Calculated properties

Within PBEsol+DMFT, Ti2MoNbC4 (P4mm) is found to have an electronic specific heat coefficient of 7.856 mJ/(mol K²).
orthorhombic Hf₃NbCN₃ (Immm, no. 71) was studied in PBEsol+DMFT, where its electronic specific heat coefficient equals 5.720 mJ/(mol K²).
triclinic silver ditungstate (Ag2W2O7) (P1̄, no. 2) was studied in r2SCAN, where its entropy of lattice vibrations at 50 K equals 38 J/(mol K), its entropy of lattice vibrations at 100 K equals 98 J/(mol K), its entropy of lattice vibrations at 200 K equals 199 J/(mol K), its entropy of lattice vibrations at 298 K equals 277 J/(mol K), its entropy of lattice vibrations at 600 K equals 441 J/(mol K) and its entropy of lattice vibrations at 1000 K equals 574 J/(mol K).
YTi2Al5 (I4/mmm) was studied in r2SCAN, where its E_hull equals 76 meV atom⁻¹, its cohesive energy per atom equals 4.36 eV atom⁻¹, its total DOS at the Fermi energy equals 0.46 per eV per atom, its bare Sommerfeld coefficient equals 8.64 mJ/(mol K²) and its calculated density equals 3.75 g/cm³.
orthorhombic Sc₅SeS₄ (Immm, no. 71) was studied in r2SCAN, where its E_hull equals 42 meV atom⁻¹, its cohesive energy per atom equals 5.49 eV atom⁻¹, its total DOS at the Fermi energy equals 0.53 per eV per atom, its bare Sommerfeld coefficient equals 12.6 mJ/(mol K²) and its calculated density equals 3.94 g/cm³.
Within r2SCAN, triclinic BaTa₂F₁₂ (P1, no. 1) is found to have a heat capacity at constant volume (50 K) of 98 J/(mol K), a heat capacity at constant volume (100 K) of 172 J/(mol K), a heat capacity at constant volume (200 K) of 262 J/(mol K), a heat capacity at constant volume (298 K) of 308 J/(mol K), a heat capacity at constant volume (600 K) of 354 J/(mol K) and a heat capacity at constant volume (1000 K) of 366 J/(mol K).
zircon-type lutetium orthophosphate (LuPO4) (I4₁/amd, no. 141) was studied in r2SCAN, where its average linear CTE at 300 K equals 4.501 ppm/K, its in-plane (⊥ c) coefficient of linear thermal expansion at 300 K equals 4.229 ppm/K, its linear thermal expansion coefficient parallel to the c axis at 300 K equals 5.044 ppm/K, its Grüneisen coefficient at a temperature of 300 K equals 0.907, its CP(T = 300 K) equals 99.12 J/(mol K) and its absolute entropy at 298.15 K equals 96.00 J/(mol K). Experimentally, LuPO4 (I41/amd) has a linear thermal expansion coefficient of 6.2 10⁻⁶/K (zircon, 293 to 1273 K, dilatometer), a linear thermal expansion coefficient of 6 10⁻⁶/K (in the basal plane, 298 to 1273 K, high-temperature powder XRD), a linear thermal expansion coefficient of 7.25 10⁻⁶/K (zircon, along c, 298 to 1273 K, high-temperature XRD), a heat capacity of 99.72 J/(mol K) (298.15 K, fit to adiabatic and drop calorimetry) and a standard entropy of 99.72 J/(mol K) (298.15 K, adiabatic calorimetry).
Within r2SCAN+rVV10, monoclinic ZnInGeAs₃ (Cm, no. 8) is found to have an entropy of lattice vibrations at 50 K of 29.4 J/(mol K), an entropy of lattice vibrations at 100 K of 77.4 J/(mol K), an entropy of lattice vibrations at 200 K of 157.2 J/(mol K), an entropy of lattice vibrations at 298 K of 211.2 J/(mol K), an entropy of lattice vibrations at 600 K of 312.6 J/(mol K) and an entropy of lattice vibrations at 1000 K of 388.2 J/(mol K).
Within r2SCAN, CaCu2Zn5 (Immm) is found to have an E_hull of 81 meV atom⁻¹, a cohesive energy per atom of 2.30 eV atom⁻¹, a total DOS at the Fermi energy of 0.38 per eV per atom, a bare Sommerfeld coefficient of 7.20 mJ/(mol K²) and a calculated density of 6.27 g/cm³.
Within r2SCAN, harmonic, at constant volume, cubic dilithium molybdate (Li2MoO4) (Fd3̄m, no. 227) is found to have a molar heat capacity at constant volume at 298 K (harmonic, r²SCAN) of 130.9 J/(mol K). Experimentally, Li2MoO4 (R-3) has a heat capacity of 132.4 J/(mol K) (298.15 K, low-temperature calorimetry).
trigonal SrZrPd₂Sb₂ (P3̄m1, no. 164) was studied in r2SCAN, where its E_hull equals 8 meV atom⁻¹, its cohesive energy per atom equals 4.40 eV atom⁻¹, its total DOS at the Fermi energy equals 0.48 per eV per atom, its bare Sommerfeld coefficient equals 6.78 mJ/(mol K²), its calculated density equals 7.43 g/cm³ and its E_form (SOC) equals -0.934 eV atom⁻¹.
hcp Gd (P63/mmc) was studied in r2SCAN, harmonic, at constant volume, where its molar heat capacity at constant volume at 298 K (harmonic, r²SCAN) equals 24.6 J/(mol K). Measurements on Gd (P63/mmc) find a heat capacity of 8.8 cal/(mol K) (298 K).
Within r2SCAN, trigonal Li₂Nb₂SeS₃ (P3m1, no. 156) is found to have an entropy of lattice vibrations at 50 K of 8.0 J/(mol K), an entropy of lattice vibrations at 100 K of 39.2 J/(mol K), an entropy of lattice vibrations at 200 K of 120.0 J/(mol K), an entropy of lattice vibrations at 298 K of 184.8 J/(mol K), an entropy of lattice vibrations at 600 K of 314.4 J/(mol K) and an entropy of lattice vibrations at 1000 K of 414.4 J/(mol K).
Within r2SCAN, cubic Laves phase SrPd₂ (Fd3̄m, no. 227) is found to have an E_hull of 0.0 meV atom⁻¹, a cohesive energy per atom of 3.99 eV atom⁻¹, a total DOS at the Fermi energy of 0.32 per eV per atom, a bare Sommerfeld coefficient of 2.28 mJ/(mol K²) and a calculated density of 8.23 g/cm³. When it is measured, the density is 8.474 g/cm³ (Cu2Mg type (C15)).
rhombohedral Zr₆CO (R32, no. 155) was studied in r2SCAN, where its E_hull equals 51 meV atom⁻¹, its cohesive energy per atom equals 6.56 eV atom⁻¹, its total DOS at the Fermi energy equals 0.87 per eV per atom, its bare Sommerfeld coefficient equals 16.48 mJ/(mol K²) and its calculated density equals 6.42 g/cm³.
Within r2SCAN, monoclinic Tl₃Pu₂VS₆ (C2/m, no. 12) is found to have an E_hull of 43 meV atom⁻¹, a cohesive energy per atom of 4.24 eV atom⁻¹, a total DOS at the Fermi energy of 0.12 per eV per atom, a bare Sommerfeld coefficient of 3.5 mJ/(mol K²), a calculated density of 7.40 g/cm³ and an E_form (SOC) of -1.264 eV atom⁻¹.
Within r2SCAN, monoclinic BaSc₂Si₃O₁₀ (P2₁/m, no. 11) is found to have an entropy of lattice vibrations at 50 K of 16 J/(mol K), an entropy of lattice vibrations at 100 K of 61 J/(mol K), an entropy of lattice vibrations at 200 K of 166 J/(mol K), an entropy of lattice vibrations at 298 K of 261 J/(mol K), an entropy of lattice vibrations at 600 K of 482 J/(mol K) and an entropy of lattice vibrations at 1000 K of 669 J/(mol K).
trigonal Ta₂W₂MoN₅ (P3m1, no. 156) (ε_[0001] = +0.8%, uniaxial) was studied in PBEsol+DMFT, where its electronic specific heat coefficient equals 10.59 mJ/(mol K²).
rhombohedral TaNiSi₄ (R3̄m, no. 166) was studied in r2SCAN, where its absolute entropy at 298.15 K equals 146.34 J/(mol K).
orthorhombic BaRh (Cmcm, no. 63) was studied in r2SCAN, where its E_hull equals 6 meV atom⁻¹, its cohesive energy per atom equals 3.96 eV atom⁻¹, its total DOS at the Fermi energy equals 0.62 per eV per atom, its bare Sommerfeld coefficient equals 2.92 mJ/(mol K²) and its calculated density equals 6.55 g/cm³.
Rh3AsP (I212121) (+2.4% biaxial strain in the (100) plane) was studied in PBEsol+DMFT, where its electronic specific heat coefficient equals 5.875 mJ/(mol K²).
Within r2SCAN+rVV10, titanium hafnium lutetium oxide glass (Ti₀.₆₂Hf₀.₂₄Lu₀.₁₄O₁.₉₃) (remark: a learned potential made the glass) is found to have a vibrational entropy S_vib at 300 K of 2.21 k_B per atom and a zero-point energy of 71.5 meV atom⁻¹.
MnPt5 (P4/mmm) was studied in r2SCAN, where its E_hull equals 89 meV atom⁻¹, its cohesive energy per atom equals 5.54 eV atom⁻¹, its total DOS at the Fermi energy equals 1.13 per eV per atom, its bare Sommerfeld coefficient equals 15.96 mJ/(mol K²), its calculated density equals 18.94 g/cm³ and its E_form (SOC) equals -0.259 eV atom⁻¹.
rhombohedral Hf₂Mn₃Al (R3̄m, no. 166) was studied in r2SCAN, where its E_hull equals 14 meV atom⁻¹, its cohesive energy per atom equals 4.61 eV atom⁻¹, its total DOS at the Fermi energy equals 0.78 per eV per atom, its bare Sommerfeld coefficient equals 11.10 mJ/(mol K²), its calculated density equals 9.32 g/cm³ and its E_form (SOC) equals -0.281 eV atom⁻¹.
Within r2SCAN, hexagonal Nb₄C₂AsS (P6̄m2, no. 187) is found to have an E_hull of 22 meV atom⁻¹, a cohesive energy per atom of 6.69 eV atom⁻¹, a total DOS at the Fermi energy of 0.37 per eV per atom, a bare Sommerfeld coefficient of 7.04 mJ/(mol K²) and a calculated density of 7.41 g/cm³.
TiVMoIr (F-43m) was studied in r2SCAN, where its E_hull equals 9 meV atom⁻¹, its cohesive energy per atom equals 6.12 eV atom⁻¹, its total DOS at the Fermi energy equals 0.26 per eV per atom, its bare Sommerfeld coefficient equals 2.40 mJ/(mol K²), its calculated density equals 11.14 g/cm³ and its E_form (SOC) equals -0.596 eV atom⁻¹.
Within r2SCAN, Sc2GaSb (Cmcm) is found to have an E_hull of 41 meV atom⁻¹, a cohesive energy per atom of 4.23 eV atom⁻¹, a total DOS at the Fermi energy of 0.38 per eV per atom, a bare Sommerfeld coefficient of 3.64 mJ/(mol K²), a calculated density of 5.12 g/cm³ and an E_form (SOC) of -0.868 eV atom⁻¹.
orthorhombic Eu₃Ag₂In₉ (Immm, no. 71) was studied in r2SCAN, where its E_hull equals 0.0 meV atom⁻¹, its cohesive energy per atom equals 2.87 eV atom⁻¹, its total DOS at the Fermi energy equals 0.29 per eV per atom, its bare Sommerfeld coefficient equals 9.7 mJ/(mol K²) and its calculated density equals 7.93 g/cm³.
monoclinic GaAl₃PN₃ (Pm, no. 6) was studied in PBEsol, where its lowest zone-center optical phonon frequency (negative if imaginary) equals 146.9 cm⁻¹, its average linear CTE at 300 K equals 3.491 ppm/K, its Grüneisen coefficient at a temperature of 300 K equals 0.673, its CP(T = 300 K) equals 142.96 J/(mol K) and its absolute entropy at 298.15 K equals 121.04 J/(mol K).
Within PBEsol+DMFT, hexagonal WNb₂S₄Se₂ (P6̄m2, no. 187) is found to have an electronic specific heat coefficient of 16.560 mJ/(mol K²).
Within PBEsol+DMFT, tetragonal HfNb₂Al (P4/mmm, no. 123) is found to have an electronic specific heat coefficient of 11.184 mJ/(mol K²).
rhombohedral YMgPd₄Zn₂ (R3̄m, no. 166) was studied in r2SCAN, where its E_hull equals 63 meV atom⁻¹, its cohesive energy per atom equals 3.83 eV atom⁻¹, its total DOS at the Fermi energy equals 0.42 per eV per atom, its bare Sommerfeld coefficient equals 7.92 mJ/(mol K²) and its calculated density equals 8.49 g/cm³.